r²SCAN run on Ca1 Sc1 Sn1 (P4/nmm) finished: C11 = 86.3 GPa, C12 = 21.4 GPa, C13 = 27.7 GPa, C33 = 96.3 GPa, C44 = 29.2 GPa, C66 = 33.2 GPa
r²SCAN run on Hg1 S4 Zn3 (P-43m) finished: C11 = 96.1 GPa, C12 = 61.9 GPa, C44 = 38.5 GPa
r²SCAN run on Cu3 Pd4 Zn1 (I4/mmm) finished: C11 = 281 GPa, C12 = 78.0 GPa, C13 = 154 GPa, C33 = 204 GPa, C44 = 101 GPa, C66 = 24.1 GPa
r²SCAN run on Be1 S4 Zn3 (R3m) finished: C11 = 139 GPa, C12 = 54.9 GPa, C13 = 46.6 GPa, C33 = 165 GPa, C44 = 35.1 GPa, C14 = 12.8 GPa
r²SCAN run on Na3AlAs2 (Ibam) finished: C11 = 28.4 GPa, C12 = 20.9 GPa, C13 = 14.1 GPa, C22 = 53.4 GPa, C23 = 21.7 GPa, C33 = 47.3 GPa
r2SCAN+rVV10 run on C16H14OS (Pc) finished: C44 = 6.5 GPa, C55 = 4.8 GPa, C66 = 1.6 GPa, C15 = 2.6 GPa, C25 = -0.6 GPa, C35 = 1.0 GPa
r²SCAN run on Au2 Ir1 Zn8 (Immm) finished: C44 = 59.1 GPa, C55 = 61.1 GPa, C66 = 46.5 GPa
r²SCAN run on LaZn2GeN (Cmcm) finished: C44 = 68.3 GPa, C55 = 36.5 GPa, C66 = 38.6 GPa
r²SCAN run on Ca2 O2 S2 Sn1 (C2/m) finished: C11 = 100 GPa, C12 = 22.7 GPa, C13 = 60.3 GPa, C22 = 137 GPa, C23 = 45.6 GPa, C33 = 112 GPa
r²SCAN run on Ba2 O24 Ti11 (P1) finished: C11 = 190 GPa, C12 = 93.9 GPa, C13 = 75.1 GPa, C22 = 205 GPa, C23 = 92.2 GPa, C33 = 297 GPa
r2SCAN+U run on Ca2CoF6 (P21/c) finished: C44 = 25.9 GPa, C55 = 20.9 GPa, C66 = 38.9 GPa, C15 = -10.4 GPa, C25 = 3.0 GPa, C35 = -1.6 GPa
r2SCAN+U run on FeAs2O6 (C2/m) finished: C46 = 9.6 GPa
r²SCAN run on Al1 La1 Si1 Zn2 (Imm2) finished: C44 = 68.1 GPa, C55 = 64.3 GPa, C66 = 55.1 GPa
r²SCAN run on Ca4 Ge1 N4 (P21/c) finished: C44 = 40.9 GPa, C55 = 63.4 GPa, C66 = 58.7 GPa, C15 = 5.4 GPa, C25 = 8.4 GPa, C35 = 6.1 GPa
r2SCAN+rVV10 run on h-boron nitride (P63/mmc) finished: C11 = 924 GPa, C12 = 204 GPa, C13 = -3.5 GPa, C33 = 37.2 GPa, C44 = 3.9 GPa [measured: C11 = 788 GPa (hexagonal layered, Brillouin scattering), C12 = 130 GPa (hexagonal, highly oriented pyrolytic), C33 = 18.7 GPa (hexagonal, pyrolytic), C44 = 7.7 GPa (hexagonal layered, inelastic x-ray scattering)]
r²SCAN run on orthorhombic barium disilicide (Pnma) finished: C11 = 47.7 GPa, C12 = 22.4 GPa, C13 = 23.2 GPa, C22 = 65.5 GPa, C23 = 20.4 GPa, C33 = 62.3 GPa
r²SCAN run on Mn1 Rh3 Sc2 (P-3m1) finished: C11 = 253 GPa, C12 = 111 GPa, C13 = 106 GPa, C33 = 260 GPa, C44 = 69.1 GPa, C14 = 2.0 GPa
r²SCAN run on Al1 Ga2 Zr2 (C2/m) finished: C46 = -5.2 GPa
r2SCAN+rVV10 run on C10H8Cl3N3OS (P-1) finished: C11 = 21.5 GPa, C12 = 9.5 GPa, C13 = 12.1 GPa, C22 = 15.3 GPa, C23 = 6.5 GPa, C33 = 36.5 GPa
r²SCAN run on In1 Mn1 Se3 Ti1 (P21/m) finished: C46 = -0.5 GPa
r²SCAN run on Ba3 Pd8 Pt1 (R-3m) finished: C11 = 134 GPa, C12 = 81.7 GPa, C13 = 75.8 GPa, C33 = 152 GPa, C44 = 34.6 GPa, C14 = 7.7 GPa
r²SCAN run on Tb(SO4)F·H2O (P21/c) finished: C44 = 31.0 GPa, C55 = 43.2 GPa, C66 = 40.3 GPa, C15 = -13.6 GPa, C25 = -2.6 GPa, C35 = 11.0 GPa
r²SCAN run on ErPd2In (Fm-3m) finished: C11 = 156 GPa, C12 = 102 GPa, C44 = 49.1 GPa
r2SCAN+rVV10 run on C12H12N2O3 (P-1) finished: C24 = 0.1 GPa, C25 = -0.9 GPa, C26 = -0.6 GPa, C34 = 2.0 GPa, C35 = -2.0 GPa, C36 = 1.3 GPa